Computed values

Crystal	Space group	Case	Functional	Remark	Result	lab value
orthorhombic LiRaPo₃	Cmcm, #63	-	r2SCAN+rVV10, from the optical spectrum	-	plasma energy of the free electrons 5.57 eV	-
hexagonal Zr₃Ru₃As₂P	P-62m, #189	-	r2SCAN meta-GGA	-	volume 16.0 Å³/atom	-
TiHfCN	P4/mmm	-	DFT (PBEsol)	-	bulk modulus 272 GPa	-
LiMgPdSb	F-43m	-	PET-OMAD-S (machine-learned potential)	-	energy of formation -0.60 eV/atom	-
DyPdSb	F-43m	-	DFT (PBE)	-	energy of formation -1.12 eV/atom	-
rhombohedral HfTi₃C₃N	R3m, #160	under biaxial strain of -1.5% in the (0001) plane, other dimensions fixed	DFT (PBEsol)	-	calculated band gap 0.00 eV	-
inverse Heusler Fe₂CoAl	-	-	r2SCAN meta-GGA	-	largest atomic moment 2.77 μB; magnetisation 1.54 T; size of the spin polarisation at Fermi level 56 %; lead of parallel spins over the best other order 102 meV per magnetic atom	-
Zn2P2SeS5	C2/m	-	HSE06+D3	-	calculated band gap 3.07 eV	-
tetragonal LaPd₂Pt₂Cd₄	I4/mmm, #139	-	DFT (PBEsol)	-	net moment 0.00 μB/atom	-
Cs2AuSn	I-42m	-	HSE06 hybrid DFT	-	calculated least direct gap 1.04 eV	-
rhombohedral MgPoF₆	R-3, #148	-	DFT (PBEsol)	-	strongest Raman line above 50 cm⁻¹ 148 cm⁻¹; scattering efficiency of the strongest Raman line above 50 cm⁻¹ 55.9 10⁻⁹ per cm and steradian; scattering efficiency of all the Raman lines above 50 cm⁻¹, longitudinal ones aside 210.3 10⁻⁹ per cm and steradian; share of the strongest Raman line in the area of all above 50 cm⁻¹, longitudinal ones aside 27 %; highest vibration at Γ, without the longitudinal shift 570 cm⁻¹	-
hexagonal Ba₂CrOsO₆	P6₃mc, #186	double counting: following, kelvin: 600	PBEsol+DMFT at 600 K	-	magnetic ions' share of the states at the poorer edge of the gap by DMFT, taken as 0 if there is no gap or a wide band sets it 0.0 %	-
half-Heusler titanium cobalt antimonide	F-43m, #216	-	DFT (PBEsol)	-	volume 16.4 Å³/atom	-
rhombohedral ZrTaSi₂	R-3m, #166	-	DFT (PBEsol)	-	resistivity times mean free path, ρλ (mean over directions) 12.86 10⁻¹⁶ Ω m²; resistivity times mean free path, ρλ (in the basal plane) 12.66 10⁻¹⁶ Ω m²; resistivity times mean free path, ρλ (along c) 13.29 10⁻¹⁶ Ω m²; Poisson's ratio (Hill average) 0.320; longitudinal speed of sound in a polycrystal 5.370 km/s; transverse speed of sound in a polycrystal 2.764 km/s	-
trigonal Ag₂PdCl₆	P-31m, #162	-	HSE06 hybrid DFT	-	calculated least direct gap 1.73 eV	-
monoclinic tin(II) tungstate (SnWO₄)	P2₁/c, #14	-	r2SCAN meta-GGA	-	net moment 0.00 μB/atom	-
tetragonal Ti₃Os₂Cu₃	P4/mmm, #123	-	DFT (PBE)	-	volume 14.1 Å³/atom	-
orthorhombic Al₃N₂P	Imm2, #44	-	PET-OMAD-S (machine-learned potential)	-	volume 13.1 Å³/atom	-
monoclinic Ta₃WC₂N₂	Cm, #8	under biaxial strain of +2.4% in the (100) plane, other dimensions fixed	TPSS	-	calculated band gap 0.00 eV	-
beta-platinic oxide	Pnnm, #58	-	HSE06 hybrid DFT	-	calculated band gap 1.81 eV	PtO2 (P-3m1): band gap 1.3 eV (film, optical)
tetragonal ordered Sn₀.₂Si₀.₈C	I-4m2, #119	-	DFT (PBE)	-	mean electron mass 0.30 m_e	-
ZrNi4P2	P42/mnm	-	r2SCAN+rVV10	-	volume 11.9 Å³/atom	-
orthorhombic K₂LiYBi₂	Ibam, #72	-	r2SCAN+rVV10	-	volume 36.1 Å³/atom	-
orthorhombic TlBaOBr	Pmmn, #59	(112) slab	rev-vdW-DF2	perhaps lowered by a distortion	surface energy 0.16 J/m2	-
LiNi2TeO6	R3	-	r2SCAN meta-GGA	-	largest atomic moment 1.62 μB; magnetisation 0.00 T; lead of parallel spins over the best other order -4 meV per magnetic atom	-
C15 ZrZn2	Fd-3m	-1% uniaxial strain along [001]	DFT (PBEsol)	-	resistivity from phonons at 300 K (in the basal plane) 68.82 μΩ cm; resistivity from phonons at 300 K (along c) 69.63 μΩ cm; electrons' mean free path at 300 K 1.737 nm	-
cubic perovskite thallium manganese trichloride	-	-	DFT (PBE)	-	net moment 0.00 μB/atom	-
rhombohedral Ba₂NiIrO₆	R-3m, #166	-	r2SCAN meta-GGA	-	density 7.64 g/cm³; energy above competing phases 10 meV/atom; cohesive energy 5.21 eV/atom	-
orthorhombic La(CN₂)Cl	Pnma, #62	-	HSE06 hybrid DFT	-	calculated band gap 4.68 eV	-
TiN gate on the HfO₂/SiO₂ dielectric bilayer (2.57 nm/0.4 nm) with 3 O-plane and 4 contact-plane sites unoccupied and a cap plane containing 2 aluminum and 1 zirconium atoms	-	-	drift-diffusion with the PBEsol/HSE06 barrier	-	threshold voltage 0.999 V; channel charge 9.57e-06 10¹²/cm²	-
cubic Fe₂IrSi	F-43m, #216	double counting: fixed, kelvin: 600	PBEsol+DMFT at 600 K with a fixed double counting, paramagnetic	-	paramagnet's gap by DMFT 0.0 eV; paramagnet's largest lasting local moment along one axis by DMFT 2.6 μB; largest instantaneous local moment along one axis by DMFT 2.76 μB	-
tetragonal oxovanadium(V) phosphate (VO(PO₄))	P4/nmm, #129	-	r2SCAN+rVV10	-	density 3.40 g/cm³; energy above competing phases 9 meV/atom; cohesive energy 5.71 eV/atom	-